Computed values

CaY2Mg9 [R-3m, rhombohedral]
functional: DFT (r2SCAN)
volume: 26 Å³ per atom

c-ZrO2
functional: WC
volume: 11 Å³ per atom
expt.: volume 10.99 Å³/atom (diffraction)

Mg2Rh2Ge [Immm, orthorhombic]
functional: DFT (r2SCAN)
volume: 17 Å³ per atom

Ba2LaSbO6 [Fm-3m, cubic]
functional: optB88-vdW
volume: 16 Å³ per atom

C6H4N4S3 [P2_1/c, monoclinic]
functional: r2SCAN+rVV10
volume: 13 Å³ per atom
expt.: volume 13.61 Å³/atom (150 K, diffraction)

Pb2GeSn [Pmm2, orthorhombic], at p = 4.5 GPa
functional: hybrid DFT (HSE06)
volume: 32 Å³ per atom

Sr2FeO3Br [P4/nmm]
functional: r2SCAN+U+rVV10
volume: 17 Å³ per atom
expt.: volume 16.72 Å³/atom (diffraction)

NaO3 [P21], -1% uniaxial strain along [001]
functional: DFT (r2SCAN)
volume: 13 Å³ per atom
expt.: unstrained NaO3 (Imm2): volume 13.33 Å³/atom (diffraction)